compound  space group  system  functional  remark  result  measured
GdNiSi₃  Cmmm  (111) surface  r2SCAN+rVV10  -  work function 3.9 eV  -
AuGaO₂  R-3m  for T = 300 K  r²SCAN  -  frequency below which heat is carried (50%) 79 cm-1; frequency below which heat is carried (90%) 212 cm-1  -
ZrZn₂Ga  P4/mmm  -  r²SCAN  -  colour CIELAB (L*) 74; colour CIELAB (a*) -6; colour CIELAB (b*) -5; colour CIELAB (C*) 7  -
CsBiZn₂Br₈  R-3  -  r2SCAN+rVV10 shifted to the HSE06 gap  -  onset of direct absorption at 1 per μm 3.79 eV; calculated onset above band gap 0.16 eV; onset of direct absorption at 10 per μm 4.06 eV; direct absorption at 589 nm 0.00 per μm; efficiency of an ideal solar cell 0.5 μm thick by direct absorption 0.3 %  -
YPt₂B  P3₂12  Al_Pt, 1/18 substitution  SOGGA11  doubtful  substitution energy 1.9 eV  -
Tl₂Ag₂MnO₆  C2/m  -  r2SCAN shifted to the HSE06 gap  -  calculated onset above band gap 0.99 eV; onset of direct absorption at 10 per μm 2.90 eV; direct absorption at 589 nm 0.87 per μm; efficiency of an ideal solar cell 0.5 μm thick by direct absorption 16.7 %  -
wurtzite AlN  P6₃mc  V_N–Li_Al complex  r²SCAN  -  transition level above valence band (+2/+1) -0.10 eV; transition level above valence band (+1/0) 1.28 eV; transition level above valence band (0/-1) 1.55 eV; transition level above valence band (-1/-2) 4.84 eV  -
Cs3As  P63cm  -  LAK  -  lattice constant a 10.939 Å; lattice constant c 11.344 Å  a = 10.783, c = 11.147 Å (single crystal, 293 K, single-crystal X-ray diffraction)